{"compound": "TaMoSi₄C₆", "space_group": "P3m1", "method": "PBEsol+DMFT", "γel [mJ/(mol K²)]": 10.31}
{"compound": "ScRuAl", "space_group": "Pnma", "method": "r2SCAN", "energy above the convex hull [meV per atom]": 58, "cohesive energy (E_coh) [eV atom⁻¹]": 5.27, "DOS(EF) [per eV per atom]": 0.58, "unrenormalized Sommerfeld coefficient γ0 [mJ/(mol K²)]": 4.08, "crystal density [g cm⁻³]": 5.69}
{"compound": "NbCoGa2", "space_group": "P4/mmm", "system": "-2% uniaxial strain along [100]", "method": "PBEsol+DMFT", "γel [mJ/(mol K²)]": 10.196}
{"compound": "Au4Zn2AlSn", "space_group": "R-3m", "method": "r2SCAN", "energy above the convex hull [meV per atom]": 103, "cohesive energy (E_coh) [eV atom⁻¹]": 3.08, "DOS(EF) [per eV per atom]": 0.31, "unrenormalized Sommerfeld coefficient γ0 [mJ/(mol K²)]": 5.84, "crystal density [g cm⁻³]": 12.31, "formation enthalpy with spin-orbit coupling [eV atom⁻¹]": -0.154}
{"compound": "Mo2WAl9", "space_group": "Fmmm", "method": "PBEsol+DMFT", "γel [mJ/(mol K²)]": 15.29}
{"compound": "YFe₂Al₁₀", "space_group": "Cmcm", "method": "r2SCAN", "energy above the convex hull [meV per atom]": 0.0, "cohesive energy (E_coh) [eV atom⁻¹]": 4.10, "DOS(EF) [per eV per atom]": 0.28, "unrenormalized Sommerfeld coefficient γ0 [mJ/(mol K²)]": 8.7, "crystal density [g cm⁻³]": 3.91}
{"compound": "HfTaSi", "space_group": "I4/mmm", "method": "r²SCAN, harmonic, at constant volume", "Cv (r2SCAN, harmonic, T = 298 K) [J/(mol K)]": 68.1}
{"compound": "WMo₂", "space_group": "Fmmm", "method": "r2SCAN", "lowest zone-center optical phonon frequency (negative if imaginary) [1/cm]": 132.6, "directionally averaged linear coefficient of thermal expansion (CTE) at 300 K [ppm/K]": 4.771, "average Grüneisen parameter at 300 K": 1.662, "isobaric heat capacity at 300 K [J/(mol K)]": 71.40, "absolute entropy at 298.15 K [J/(mol K)]": 89.01}
{"compound": "VPt₇Ge₂", "space_group": "I4/mmm", "method": "r2SCAN", "energy above the convex hull [meV per atom]": 21, "cohesive energy (E_coh) [eV atom⁻¹]": 5.69, "DOS(EF) [per eV per atom]": 0.50, "unrenormalized Sommerfeld coefficient γ0 [mJ/(mol K²)]": 11.7, "crystal density [g cm⁻³]": 16.3, "formation enthalpy with spin-orbit coupling [eV atom⁻¹]": -0.437}
{"compound": "ScPd₉Al₂", "space_group": "P4/mmm", "method": "r2SCAN", "energy above the convex hull [meV per atom]": 30, "cohesive energy (E_coh) [eV atom⁻¹]": 4.70, "DOS(EF) [per eV per atom]": 0.68, "unrenormalized Sommerfeld coefficient γ0 [mJ/(mol K²)]": 19.1, "crystal density [g cm⁻³]": 9.81}
{"compound": "YHfAu₄", "space_group": "P4/mmm", "method": "r2SCAN", "energy above the convex hull [meV per atom]": 3, "cohesive energy (E_coh) [eV atom⁻¹]": 4.78, "DOS(EF) [per eV per atom]": 0.25, "unrenormalized Sommerfeld coefficient γ0 [mJ/(mol K²)]": 3.54, "crystal density [g cm⁻³]": 14.99, "formation enthalpy with spin-orbit coupling [eV atom⁻¹]": -0.779}
{"compound": "RuCo₂Al", "system": "film, in (110) orientation,, slab thickness of about 8 Å", "method": "PBEsol+DMFT", "γel [mJ/(mol K²)]": 83.76}
{"compound": "CrAu₆Zn₂", "space_group": "P-1", "method": "r2SCAN", "energy above the convex hull [meV per atom]": 28, "cohesive energy (E_coh) [eV atom⁻¹]": 3.13, "DOS(EF) [per eV per atom]": 0.29, "unrenormalized Sommerfeld coefficient γ0 [mJ/(mol K²)]": 6.12, "crystal density [g cm⁻³]": 15.22, "formation enthalpy with spin-orbit coupling [eV atom⁻¹]": -0.140}
{"compound": "Sc₃RhZn₃Ge₂", "space_group": "P-62m", "method": "r2SCAN", "energy above the convex hull [meV per atom]": 1, "cohesive energy (E_coh) [eV atom⁻¹]": 4.05, "DOS(EF) [per eV per atom]": 0.47, "unrenormalized Sommerfeld coefficient γ0 [mJ/(mol K²)]": 9.99, "crystal density [g cm⁻³]": 6.26}
{"compound": "V₄GaSiC₂", "space_group": "P-6m2", "method": "r2SCAN", "energy above the convex hull [meV per atom]": 22, "cohesive energy (E_coh) [eV atom⁻¹]": 5.76, "DOS(EF) [per eV per atom]": 0.41, "unrenormalized Sommerfeld coefficient γ0 [mJ/(mol K²)]": 7.84, "crystal density [g cm⁻³]": 5.89}
{"compound": "Ag₂MoO₄", "space_group": "Fd-3m", "experiment": "heat capacity 146.2 J/(mol K) (298.15 K, low-temperature calorimetry)", "method": "r2SCAN", "molar heat capacity at constant volume at 50 K [J/(mol K)]": 56.7, "molar heat capacity at constant volume at 100 K [J/(mol K)]": 93.1, "molar heat capacity at constant volume at 200 K [J/(mol K)]": 126.7, "molar heat capacity at constant volume at 298 K [J/(mol K)]": 142.8, "molar heat capacity at constant volume at 600 K [J/(mol K)]": 163.8, "molar heat capacity at constant volume at 1000 K [J/(mol K)]": 170.1}
{"compound": "Ca₃RhPd", "space_group": "Fmmm", "method": "r2SCAN", "energy above the convex hull [meV per atom]": 50, "cohesive energy (E_coh) [eV atom⁻¹]": 3.60, "DOS(EF) [per eV per atom]": 0.41, "unrenormalized Sommerfeld coefficient γ0 [mJ/(mol K²)]": 4.85, "crystal density [g cm⁻³]": 4.54}
{"compound": "NiSn₂", "space_group": "R-3m", "system": "lattice parameters set to AuSn₂ values", "method": "PBEsol+DMFT", "γel [mJ/(mol K²)]": 4.947}
{"compound": "Ta₂GeC", "space_group": "R3m", "method": "r2SCAN", "energy above the convex hull [meV per atom]": 32, "cohesive energy (E_coh) [eV atom⁻¹]": 7.36, "DOS(EF) [per eV per atom]": 0.23, "unrenormalized Sommerfeld coefficient γ0 [mJ/(mol K²)]": 2.20, "crystal density [g cm⁻³]": 13.16, "formation enthalpy with spin-orbit coupling [eV atom⁻¹]": -0.505}
{"compound": "MgPd₄", "space_group": "I4/m", "method": "r2SCAN", "energy above the convex hull [meV per atom]": 1, "cohesive energy (E_coh) [eV atom⁻¹]": 4.01, "DOS(EF) [per eV per atom]": 0.99, "unrenormalized Sommerfeld coefficient γ0 [mJ/(mol K²)]": 11.65, "crystal density [g cm⁻³]": 9.87}
{"compound": "Nb₂C", "space_group": "Pnnm", "experiment": "NbC0.5 (alloy, orthorhombic): Sommerfeld coefficient 0.839 mJ/(mol K²)", "method": "PBEsol+DMFT", "γel [mJ/(mol K²)]": 3.552}
{"compound": "Hf3Pd2Ga4", "space_group": "C2/m", "method": "r2SCAN", "energy above the convex hull [meV per atom]": 44, "cohesive energy (E_coh) [eV atom⁻¹]": 4.92, "DOS(EF) [per eV per atom]": 0.63, "unrenormalized Sommerfeld coefficient γ0 [mJ/(mol K²)]": 13.41, "crystal density [g cm⁻³]": 11.16, "formation enthalpy with spin-orbit coupling [eV atom⁻¹]": -0.627}
{"compound": "Cu5Zn", "space_group": "Amm2", "method": "r2SCAN", "energy above the convex hull [meV per atom]": 13, "cohesive energy (E_coh) [eV atom⁻¹]": 3.53, "DOS(EF) [per eV per atom]": 0.29, "unrenormalized Sommerfeld coefficient γ0 [mJ/(mol K²)]": 4.08, "crystal density [g cm⁻³]": 9.02}
{"compound": "ScZr3Rh4", "space_group": "Pmmm", "method": "r2SCAN", "energy above the convex hull [meV per atom]": 56, "cohesive energy (E_coh) [eV atom⁻¹]": 6.22, "DOS(EF) [per eV per atom]": 0.79, "unrenormalized Sommerfeld coefficient γ0 [mJ/(mol K²)]": 14.88, "crystal density [g cm⁻³]": 8.70}
{"compound": "Sr2Ag5Ga5", "space_group": "Pmmm", "method": "r²SCAN, harmonic", "upper edge divided by lower edge of the lowest-frequency gap in the r2SCAN phonon spectrum (set to 1 without a gap)": 1, "vibrational zero-point energy at the r²SCAN level [meV per atom]": 19.4, "vibrational entropy S_vib at 298 K (r2SCAN) [J/(mol K)]": 535}
{"compound": "La₈Ru₂C", "space_group": "C2/m", "method": "r2SCAN", "energy above the convex hull [meV per atom]": 87, "cohesive energy (E_coh) [eV atom⁻¹]": 4.87, "DOS(EF) [per eV per atom]": 0.93, "unrenormalized Sommerfeld coefficient γ0 [mJ/(mol K²)]": 24.2, "crystal density [g cm⁻³]": 6.49}
{"compound": "Ca₆RhAg₂", "space_group": "P-62m", "method": "r2SCAN", "energy above the convex hull [meV per atom]": 0.0, "cohesive energy (E_coh) [eV atom⁻¹]": 2.92, "DOS(EF) [per eV per atom]": 0.45, "unrenormalized Sommerfeld coefficient γ0 [mJ/(mol K²)]": 9.45, "crystal density [g cm⁻³]": 3.63}
{"compound": "zinc-blende GaN", "system": "under 6 GPa", "experiment": "GaN (2H, P63mc) at ambient pressure: linear thermal expansion coefficient 5.6 10⁻⁶/K; GaN (P63mc) at ambient pressure: heat capacity 36 J/(mol K), standard entropy 36.4 J/(mol K) (at 298 K, by low-temperature heat-capacity calorimetry)", "method": "PBEsol", "directionally averaged linear coefficient of thermal expansion (CTE) at 300 K [ppm/K]": 3.097, "average Grüneisen parameter at 300 K": 0.761, "isobaric heat capacity at 300 K [J/(mol K)]": 34.80, "absolute entropy at 298.15 K [J/(mol K)]": 32.06}
{"compound": "MgIr₄ZnGa₂", "space_group": "P4/mmm", "method": "r2SCAN", "energy above the convex hull [meV per atom]": 0.0, "cohesive energy (E_coh) [eV atom⁻¹]": 5.14, "DOS(EF) [per eV per atom]": 0.22, "unrenormalized Sommerfeld coefficient γ0 [mJ/(mol K²)]": 4.08, "crystal density [g cm⁻³]": 14.99, "formation enthalpy with spin-orbit coupling [eV atom⁻¹]": -0.436}
{"compound": "Mg₂Pd₂₁P₆", "space_group": "Fm-3m", "method": "r2SCAN", "energy above the convex hull [meV per atom]": 2, "cohesive energy (E_coh) [eV atom⁻¹]": 4.35, "DOS(EF) [per eV per atom]": 0.28, "unrenormalized Sommerfeld coefficient γ0 [mJ/(mol K²)]": 19.4, "crystal density [g cm⁻³]": 9.48}
{"compound": "Sc₂MgZrO", "space_group": "P4/mmm", "method": "r2SCAN", "energy above the convex hull [meV per atom]": 64, "cohesive energy (E_coh) [eV atom⁻¹]": 4.91, "DOS(EF) [per eV per atom]": 0.64, "unrenormalized Sommerfeld coefficient γ0 [mJ/(mol K²)]": 7.60, "crystal density [g cm⁻³]": 4.10}
{"compound": "BaMn₂O₄", "space_group": "P2₁/m", "method": "r²SCAN+U", "molar heat capacity at constant volume at 50 K [J/(mol K)]": 24.5, "molar heat capacity at constant volume at 100 K [J/(mol K)]": 60.9, "molar heat capacity at constant volume at 200 K [J/(mol K)]": 112.7, "molar heat capacity at constant volume at 298 K [J/(mol K)]": 138.6, "molar heat capacity at constant volume at 600 K [J/(mol K)]": 163.8, "molar heat capacity at constant volume at 1000 K [J/(mol K)]": 170.8}